| Compound | Space group | System | Method | Result | expt. |
|---|---|---|---|---|---|
| GeIrP | No. 31 | - | r2SCAN+rVV10 | magnetization M 0.00 Bohr magnetons per atom | - |
| ScSe (scandium monoselenide) | No. 225 | on the lattice of ScS | DFT-PBEsol | DOS near E_F (about ±0.2 eV) 0.474 states/eV per atom; avg. Fermi velocity v_F 7.853 10⁵ m/s; directionally averaged bare plasma frequency 6.818 eV; bulk resistivity × MFP, directional mean 8.712 10⁻¹⁶ Ω m² | - |
| CrN | I4/mmm | - | DFT-PBEsol | highest spin magnetic moment among all atomic sites 1.871 μ_B | CrN (orthorhombic antiferromagnetic, Pnma): ordered moment 2.36 μB (for Cr, neutron diffraction) |
| IrOsSi2Th | No. 129 | - | DFT-r2SCAN | magnetization M 0.00 Bohr magnetons per atom | - |